Calculated properties

r2SCAN run on orthorhombic barium titanium selenide (BaTiSe3) (Cmc21) finished: volume = 26.4 Å³ per atom
r2SCAN+U run on triclinic Co2FO4P (P-1) finished: magnetic moment = 0.00 μB per atom
phonons alone in r2SCAN, at 300 K run on cubic Mg3Sb (Pm-3m) finished: mean free path of electrons at 300 K in r2SCAN = 14.9 nm
MACE-MPA-0 (machine-learned potential) run on tetragonal AlIn2N4Sc (I-4m2) finished: lowest optical phonon at the zone centre (negative if imaginary) = -214.0 cm⁻¹
PET-MAD-S 1.6 (machine-learned potential) run on SrMg2Bi2 (P-3m1) finished: mean lattice thermal conductivity at 300 K = 4.168 W/(m K), lattice thermal conductivity across the c axis at 300 K = 4.203 W/(m K), lattice thermal conductivity along the c axis at 300 K = 4.100 W/(m K), mean lattice thermal conductivity at 300 K with a single isotope of each element = 4.200 W/(m K)
r2SCAN run on hexagonal AgSbSr (P63/mmc) finished: density = 6.14 g/cm³, energy above competing phases = -99 meV/atom, cohesive energy = 3.28 eV/atom
r2SCAN run on orthorhombic LaZn2 (Imma) finished: volume = 22.1 Å³ per atom; vs measured: volume = 23.00 Å³/atom (diffraction)
PBE run on FeCoB (Fmmm) finished: formation energy = -0.28 eV per atom